Computed values

DFT (r2SCAN) run on Ba2Cu2Te2Se (C2/m) finished: cell volume per atom = 33.0 Å³/atom
DFT (r2SCAN) run on cohenite (CFe₃) finished: cell volume per atom = 9.6 Å³/atom [experiment: volume 9.67 Å³/atom (120 K, diffraction)]
hybrid DFT (HSE06) run on AlGa₂InSb₄ (Amm2, No. 38) finished: cell volume per atom = 30.5 Å³/atom
DFT (PBEsol) run on Sc2InAlN4 (Pm), +1% uniaxial strain along [010] finished: cell volume per atom = 13.3 Å³/atom
DFT (r2SCAN) run on AlInLaY (F4̄3m, No. 216) finished: cell volume per atom = 27.2 Å³/atom
PET-OMat-S (machine-learned potential) run on PdNiGe (P4/nmm) finished: cell volume per atom = 13.8 Å³/atom
r2SCAN+rVV10 run on ZnSiF₆·6H₂O (R3̄, No. 148) finished: cell volume per atom = 8.6 Å³/atom
DFT (r2SCAN) run on C₁₀InN₂₀Zn₉ (P1, No. 1) finished: cell volume per atom = 13.3 Å³/atom
DFT (r2SCAN) run on Bi₃CaO₇ (Pnma, No. 62) finished: cell volume per atom = 15.5 Å³/atom
DFT (r2SCAN) run on Al₄Au₃SnY₂ (P4̄m2, No. 115) finished: cell volume per atom = 20.1 Å³/atom
AM05 run on olivine-type LiNiO₄P finished: cell volume per atom = 9.7 Å³/atom [experiment: volume 9.81 Å³/atom (diffraction)]
DFT (r2SCAN) run on Cu₃La₂O₂ (P3̄m1, No. 164) finished: cell volume per atom = 17.5 Å³/atom
hybrid DFT (HSE06) run on Al₂GaN₄Sc (Pm, No. 6), 62% unlike-species pairs, Pm ordering finished: cell volume per atom = 11.5 Å³/atom
hybrid DFT (HSE06) run on Pd5Cd (Cmmm) finished: cell volume per atom = 15.6 Å³/atom
DFT (PBEsol) run on GeI₆ScTl (P312, No. 149) finished: cell volume per atom = 39.6 Å³/atom
DFT (PBEsol) run on N₂NbTa₃Zr₂ (P4mm, No. 99) finished: cell volume per atom = 15.1 Å³/atom
DFT (PBEsol) run on L12 AgPt₃ (Pm3̄m, No. 221) finished: cell volume per atom = 15.3 Å³/atom [experiment: volume 14.83 Å³/atom (diffraction)]
DFT (r2SCAN) run on paramelaconite (Cu₄O₃) finished: cell volume per atom = 11.8 Å³/atom [experiment: volume 12.09 Å³/atom (diffraction)]
PET-OMat-S (machine-learned potential) run on S₂Sc₃Se₂ (C2/m, No. 12) finished: cell volume per atom = 22.4 Å³/atom
vdW-DF3-opt2 run on C15 Fe₂Zr (Fd3̄m, No. 227) finished: cell volume per atom = 14.1 Å³/atom [experiment: volume 14.83 Å³/atom (diffraction)]
DFT (r2SCAN) run on Ag₈Cu₂Mn (C2/m, No. 12) finished: cell volume per atom = 16.1 Å³/atom
vdW-DF3-opt2 run on Ti3Zn2Si (P4/mmm) finished: cell volume per atom = 14.7 Å³/atom
DFT (r2SCAN) run on OZnZr₆ (P1̄, No. 2) finished: cell volume per atom = 19.6 Å³/atom
DFT (r2SCAN) run on As₈Ca₄Hf₃Sc (R3̄m, No. 166) finished: cell volume per atom = 22.9 Å³/atom
r2SCAN+rVV10 run on 4H-NbSe₂ finished: cell volume per atom = 22.4 Å³/atom [experiment: volume 22.24 Å³/atom (diffraction)]
DFT (r2SCAN) run on Cd₃Nb (Pm3̄m, No. 221) finished: cell volume per atom = 19.6 Å³/atom [experiment: volume 18.72 Å³/atom (diffraction)]
PET-MAD-S 1.6 (machine-learned potential) run on LaPPt (I4₁md, No. 109) finished: cell volume per atom = 21.2 Å³/atom
r2SCAN+rVV10 run on Zr3CO4 (P42/mmc) finished: cell volume per atom = 13.0 Å³/atom
DFT (r2SCAN) run on Co₂Sc₃Zn (P4/mmm, No. 123) finished: cell volume per atom = 16.6 Å³/atom
DFT (PBEsol) run on MgZn3Hg2Te6 (C2) finished: cell volume per atom = 30.9 Å³/atom
DFT (LDA) run on Ta4AlSi (I422) finished: cell volume per atom = 15.9 Å³/atom
r2SCANh run on Ca₃CdO₄ (Cmmm, No. 65) finished: cell volume per atom = 13.5 Å³/atom